Calculated properties

HSE06 run on LaCuSeS (P1) finished: calculated direct band gap = 1.81 eV
HSE06+D3 run on monoclinic Nb2MoO6(SeO4)2 (C2, No. 5) finished: calculated direct band gap = 4.12 eV, mass per unit volume = 4.06 g/cm3, formation energy with respect to competing phases = 79 meV per atom
r2SCAN0 run on cubic potassium hexafluorosilicate (Fm-3m, No. 225) finished: calculated direct band gap = 11.36 eV, mass per unit volume = 2.85 g/cm3, formation energy with respect to competing phases = -75 meV per atom [measured: optical gap = 9.6 eV (powder, 7.3 K, exciton peak in synchrotron VUV luminescence excitation spectrum), density = 2.719 g/cm³ (hieratite, from X-ray cell)]
HSE06 run on tetragonal Ba2HgWO6 (I4/m, No. 87) finished: calculated direct band gap = 3.78 eV, mass per unit volume = 8.38 g/cm3, formation energy with respect to competing phases = 79 meV per atom